Calculated properties

ordered CdS0.2Se0.2Te0.6 (P1, #1) was studied in r2SCAN, where its unit-cell parameter a equals 4.479 Å, its unit-cell edge length b equals 6.295 Å and its unit cell dimension c equals 11.89 Å. Within HSE06, BeSTe2Zn2 (P6_3mc, #186) (+3% (11-20) biaxial strain) is found to have a unit-cell parameter a of 4.127 Å, a unit cell dimension c of 20.59 Å, a ρ of 4.783 g/cm3, a mean NN distance of 2.403 Å, a shortest Te nearest-neighbour distance of 2.499 Å and a longest Te–neighbour distance in the first coordination sphere of 2.713 Å. A Pb-on-Mn substitution (PbMn) in orthorhombic LuMnO3 (with 25% lead) was studied in r2SCAN, where its unit-cell parameter a equals 5.547 Å, its unit-cell edge length b equals 8.707 Å, its unit cell dimension c equals 5.083 Å, its mean distance between the dopant and its 6 nearest neighbours equals 2.489 Å and its ΔV/V (per-atom volumes) equals 11.73 %. Within optB88-vdW, PbCl2-type ThS2 (Pnma) is found to have a unit-cell parameter a of 7.297 Å, a unit-cell edge length b of 4.292 Å and a unit cell dimension c of 8.674 Å. When it is measured, a = 7.267, b = 4.273, c = 8.615 Å (diffraction, on the paper's own axes). Within r2SCAN, Ag4Co3IrTe8 (R-3m, #166) is found to have a unit-cell parameter a of 7.727 Å, a unit cell dimension c of 23.86 Å, a ρ of 7.354 g/cm3 and a mean NN distance of 2.597 Å. GeNi2 (P6_3/mmc, #194) was studied in r2SCAN, where its unit-cell parameter a equals 3.981 Å, its unit cell dimension c equals 5.031 Å, its ρ equals 9.138 g/cm3 and its mean NN distance equals 2.371 Å. Measurements on it find a = 3.95, c = 5.04 Å (NiAs type). Within r2SCAN, Ag2SrGeCl6 (R3) is found to have a unit-cell parameter a of 7.015 Å, a unit cell dimension c of 18.70 Å, a ρ of 3.680 g/cm3 and a mean NN distance of 2.644 Å. AuInLaZn2 (I-4m2, #119) was studied in r2SCAN, where its unit-cell parameter a equals 4.412 Å and its unit cell dimension c equals 11.01 Å.